DFT results

crystal & symmetry & system & measured & method & remark & result \\
\hline
monoclinic ZrW₂O₇ & C2/c & - & - & r²SCAN+rVV10 & - & ΔE_f -2.6 eV/atom \\
NaMnSb & P4/nmm & - & - & PBEsol & - & magnetization M 0.0 μ_B/atom \\
trigonal PdNiAuIn₂ & P3m1 & (112̄0) slab, thickness t = 6.5 Å & - & vdW-DF-C09 & - & N(E) within ~0.2 eV of E_F 0.535 states/eV per atom \\
orthorhombic Ca₄Au₃In & Pmm2 & - & - & r2SCAN & - & Im ε_inter at ħω = 3 eV 6.3; Im ε_inter at ħω = 5 eV 4.8 \\
Ruddlesden–Popper Sr₃Ti₂O₇ & I4/mmm & - & - & HSE06 & - & calculated smallest valence-to-conduction band gap at the same k-point 3.705 eV \\
cubic Ni₂₀Ga₃B₆ & Fm3̄m & - & - & r2SCAN & - & direction-averaged coefficient of linear thermal expansion (CLTE) at room temperature 10.1 10⁻⁶/K; average linear CTE (300–1000 K) 11.3 10⁻⁶/K; fully quasi-harmonic thermal expansion coefficient at room temperature 10.6 10⁻⁶/K; thermal expansivity due to electrons 0.1 10⁻⁶/K; average Gruneisen parameter at room temperature 1.89; isochoric temperature derivative of pressure at room temperature 7.0 MPa/K \\
CrB-type ScSi & Cmcm & - & linear thermal expansion coefficient 9.4 10⁻⁶/K (293 to 853 K) & r2SCAN & - & a-axis CTE at room temperature 8.1 10⁻⁶/K; coefficient of linear thermal expansion (CLTE) parallel to b at room temperature 9.6 10⁻⁶/K; linear thermal expansion coefficient along the c axis at room temperature 10.4 10⁻⁶/K \\
rhombohedral MnScSe₃ & R3̄ & - & - & r2SCAN & - & d ln μ/d ln V of the magnetic moment μ 0.52; B 65.9 GPa \\
InAlTe2 & C2/m & - & - & HSE06 & - & calculated energy gap 0.0 eV \\
monoclinic MoO₂Br₂ & Cc & - & - & r²SCAN and r²SCAN+rVV10 & - & largest electro-optic tensor element r_ij 15.4 pm/V; largest product of the cubed refractive index and the Pockels coefficient 189 pm/V; maximum n³r/ε with ε along the applied field 22.1 pm/V \\
triclinic BaMg₃GeN₄ & P1̄ & temperature: 300 & - & Boltzmann equation in the hybrid HSE06 & - & average lattice thermal conductivity at room temperature (HSE06) 4.2 W m⁻¹ K⁻¹; HSE06-BTE phonon thermal conductivity at room temperature, minimised over all directions 3.67 W m⁻¹ K⁻¹; max-to-min anisotropy ratio of the phonon thermal conductivity at room temperature from HSE06 BTE calculations 1.38; phonon ⟨Γ/ω⟩ at room temperature (HSE06, BTE) 1.30 %; relative weight of the Wigner coherence term in κ_lat at room temperature (BTE with the HSE06 hybrid functional) 11.77 % \\
orthorhombic Ca₃Au₂Bi₂ & Cmmm & - & - & r²SCAN+rVV10 & - & Au 5d PDOS per atom integrated over occupied states 9.8; centroid of the occupied Au 5d PDOS (E_F = 0) -4.73 eV; Bi 6s PDOS per atom integrated over occupied states 1.9; centroid of the occupied Bi 6s PDOS (E_F = 0) -10.92 eV; Bi 6p PDOS per atom integrated over occupied states 4.3; centroid of the occupied Bi 6p PDOS (E_F = 0) -2.36 eV \\
monoclinic Mo₂Ru₂CN & Pm & - & - & PET-OMat-S (machine-learned potential) & without LO-TO splitting & highest Γ-point phonon frequency 584 cm-1 \\
α-NbO2 & I41/a & - & volume 11.69 Å³/atom (diffraction) & r2SCAN & - & average volume per atom 12 Å3/atom \\
tetragonal Pt₆AlGe & I4̄2m & - & - & r2SCAN & - & Drude plasma frequency 3.32 eV; rms band velocity at the Fermi level 3.50 ×10⁵ m/s; ρλ 16.9 ×10⁻¹⁶ Ω m²; smallest principal plasma frequency 3.03 eV; max. plasma freq. 3.45 eV; ρλ product along the best axis 15.5 ×10⁻¹⁶ Ω m² \\
Ga₂₉Se₇₁ glass & - & - & - & r²SCAN+rVV10 & a learned potential made the glass & density 4.576 g cm⁻³; elastic modulus (E) 24.681 GPa; mean number of nearest neighbours 2.857; average distance between bonded atoms 2.422 Å; ΔE_form -0.392 eV/atom \\
orthorhombic BiRhO₃ & Pnma & - & - & r2SCAN & - & E_hull 26 meV/atom; cohesive energy per atom 4.32 eV/atom; density 9.82 g cm⁻³; formation energy with SOC -0.978 eV/atom \\
MnMoF6 & P-1 & - & - & r²SCAN+U & - & E_hull 0.0 meV/atom; density 3.87 g cm⁻³ \\
orthorhombic CsNb₄Br₁₁ & Pmma & - & - & r²SCAN+rVV10 with HSE06 band edges & - & p-type doping limit above the VBM -1.20 eV; n-type doping limit below the CBM -0.24 eV \\
tetragonal Mn₂CrGa & P4/mmm & - & - & r2SCAN & - & Drude plasma frequency 4.23 eV; rms band velocity at the Fermi level 4.39 ×10⁵ m/s; ρλ 13.3 ×10⁻¹⁶ Ω m²; smallest principal plasma frequency 3.41 eV; max. plasma freq. 4.58 eV; ρλ product along the best axis 12.2 ×10⁻¹⁶ Ω m² \\
rhombohedral BaZn₂(SeO₃)₂Cl₂ & R3̄m & - & - & HSE06 & - & calculated minimum direct energy gap 5.81 eV; calculated band gap with SOC 5.69 eV \\
monoclinic TaSn₃S₄Se₄ & P2/m & bromine dopant on a selenium site (Br_Se) (next to 3 Sn), on 1 of 8 sublattice sites & - & rVV10 & - & N(E) within ~0.4 eV of E_F 0.291 states/eV per atom \\
monoclinic ordered FeGa₂.₅Al₀.₅ & C2/m & - & - & r²SCAN+rVV10 & - & calculated energy gap 0.6 eV \\
tetragonal YAuIn₅ & P4/mmm & - & - & r2SCAN & - & lightness in the CIE L*a*b* color space 86; CIE a* -1; colour coordinate b* 4; C* value in CIELAB color space 4 \\
tetragonal TiMoIr₆ & P4/mmm & - & - & r2SCAN & - & Bader partial charge averaged over Ti sites 1.65 e; Bader partial charge averaged over Mo sites 1.25 e; Bader partial charge averaged over Ir sites -0.48 e \\
triclinic RbAg₂(CO₃)₂ & P1̄ & - & - & r2SCAN & - & O 2p PDOS per atom integrated over occupied states 4.8; centroid of the occupied O 2p PDOS (E_F = 0) -4.18 eV \\
rhombohedral Na₄Tl₃InO₈ & R3̄m & - & - & HSE06 & - & calculated band gap with SOC 2.07 eV \\
tetragonal LaZn₂SbAs & P4/nmm & - & - & r2SCAN & - & density 6.808 g cm⁻³; mean nearest-neighbour (NN) spacing 2.726 Å; a 4.921 Å; c-axis length 9.393 Å; first-shell ⟨d⟩ at the Zn site 2.668 Å \\
trigonal ordered Hg₀.₂₅Zn₀.₇₅S₀.₂₅Te₀.₇₅ & P3m1 & +2.4% (101̄0) biaxial strain, out-of-plane dimension fixed & - & Stillinger-Weber (force field) & without LO-TO splitting & highest Γ-point phonon frequency 382 cm-1 \\
tetragonal V₇Co & I4/mmm & - & - & r2SCAN & metallic, and in good metals electrons carry most of the heat & P-wave velocity V_P 6.04 km/s; transverse acoustic velocity 3.01 km/s; v_m 3.38 km/s; Debye temp. 430 K; minimum lattice contribution to the thermal conductivity 1.2 W m⁻¹ K⁻¹ \\
monoclinic C₉H₆CrO₃ & P2₁/m & hydrogen vacancy defect (Vac_H), 4f site at (0.47, 0.14, 0.86) & - & r²SCAN+rVV10 with HSE06 band edges & further charges may be stable & 0–0 transition energy for hole capture starting from charge state -1 2.68 eV; Franck-Condon shift d_FC for capture of a hole by a center of charge -1 0.68 eV; mean phonon energy E_ph for capture of a hole by the -1 charge state 108 meV; PL band maximum ħω_max for radiative capture of a VBM hole in charge state -1 1.99 eV; FWHM at room temperature of the luminescence from hole capture by a centre of charge -1 0.65 eV \\
monoclinic KNH₂ & P2₁/m & (001) slab, top layer 2 H, then N & - & r²SCAN+rVV10 & - & E_surf 0.2 J m-2 \\